Simulation summary

When AuInGeS$_4$ (space group #82) is calculated with r²SCAN, the ΔE$_f$ is -0.4 eV atom⁻¹. When B2 IrAl (space group #221) is calculated with vdW-DF2, the ΔE$_f$ is -0.9 eV atom⁻¹. Experiment gives it a formation enthalpy of -185 kJ/mol, or -0.961 eV per atom (by direct synthesis calorimetry). We ran r2SCAN+rVV10 on TiWInC (space group #186) and found that its ΔE$_f$ is -0.4 eV atom⁻¹. When Nb$_4$AlGeC$_2$ (space group #187) is calculated with r²SCAN, the ΔE$_f$ is -0.6 eV atom⁻¹. We ran rVV10 on TiSnTaSe$_6$ (space group #156) and found that its ΔE$_f$ is -0.7 eV atom⁻¹. When MAX-phase Mo$_2$GaC is calculated with rev-vdW-DF2, the ΔE$_f$ is -0.2 eV atom⁻¹. We ran r²SCAN on Sc$_2$MnPt$_9$ (space group #123) and found that its ΔE$_f$ is -0.9 eV atom⁻¹. When Zr$_2$GeSeS$_4$ (space group #160) is calculated with HSE, the ΔE$_f$ is -1.4 eV atom⁻¹. When alpha-alane is calculated with r²SCAN, the ΔE$_f$ is -0.1 eV atom⁻¹. In experiments on it, the formation enthalpy is -11.4 kJ/mol, or -0.02954 eV/atom (powder, calorimetry). When Sc$_3$AsS$_2$ (space group #71) is calculated with r²SCAN, the ΔE$_f$ is -2.0 eV atom⁻¹. When Y$_4$GaN$_5$ (space group #31) is calculated with r²SCAN, the ΔE$_f$ is -1.6 eV atom⁻¹. When YSc2Pd3 (space group P4/mmm) is calculated with r²SCAN, the ΔE$_f$ is -0.9 eV atom⁻¹. We ran vdW-DF2 on CsGeI3 (space group R3m) and found that its ΔE$_f$ is -0.9 eV atom⁻¹. We ran r²SCAN on SnSi$_2$P$_3$ (space group #83) and found that its ΔE$_f$ is -0.1 eV atom⁻¹. We ran r²SCAN on RbBS$_3$ (space group #14) and found that its ΔE$_f$ is -0.8 eV atom⁻¹. We ran GGA-PBEsol on Sr2ScTaO6 (space group R-3) and found that its ΔE$_f$ is -3.3 eV atom⁻¹. When Co$_2$AlGe$_2$ (space group #10) is calculated with r2SCAN+rVV10, the ΔE$_f$ is -0.2 eV atom⁻¹. When CsScCdBr$_6$ (space group #149) is calculated with GAM (remark: doubtful: it includes the strain energy of another functional's geometry), the ΔE$_f$ is -1.5 eV atom⁻¹. We ran HSE on CsAlSe$_3$ (space group #9) and found that its ΔE$_f$ is -1.1 eV atom⁻¹. We ran vdW-DF3-opt1 on MgCd2Zn3Te6 (space group Pmm2) (remark: doubtful: it includes the strain energy of another functional's geometry) and found that its ΔE$_f$ is -0.5 eV atom⁻¹. When Sc$_4$ZrIn$_5$ (space group #123) is calculated with r²SCAN, the ΔE$_f$ is -0.5 eV atom⁻¹. We ran r2SCAN+rVV10 on C$_4$H$_4$O$_4$N$_4$ (space group #33) and found that its ΔE$_f$ is -0.1 eV atom⁻¹. We ran AM05 on PbSi$_6$C (space group #156) (remark: doubtful: it includes the strain energy of another functional's geometry) and found that its ΔE$_f$ is 0.4 eV atom⁻¹. We ran DFT-LDA on ordered CoGa$_{0.5}$Al$_{0.5}$ (space group #123) and found that its ΔE$_f$ is -0.5 eV atom⁻¹. We ran PBE0 on barium chromate(V) (space group #166) and found that its ΔE$_f$ is -2.5 eV atom⁻¹. When ordered ZnSiAs$_{1.5}$P$_{0.5}$ (space group #5) is calculated with r²SCAN, the ΔE$_f$ is -0.3 eV atom⁻¹. When GeMo$_2$O$_8$ (space group #13) is calculated with HSE, the ΔE$_f$ is -1.7 eV atom⁻¹. When Pb$_4$Ga$_4$GeS$_{12}$ (space group #114) is calculated with BLYP, the ΔE$_f$ is -0.6 eV atom⁻¹. When A15 V$_3$Pt is calculated with RPA@r2SCAN, the ΔE$_f$ is -0.5 eV atom⁻¹. We ran r²SCAN on Pd$_6$Au$_5$Ge (space group #71) and found that its ΔE$_f$ is -0.2 eV atom⁻¹. When Ag$_2$ZnMnO$_4$ (space group #10) is calculated with r2SCAN+U, the ΔE$_f$ is -1.2 eV atom⁻¹. We ran r2SCAN+rVV10 on In$_2$B$_2$P$_3$As (space group #156) and found that its ΔE$_f$ is 0.0 eV atom⁻¹.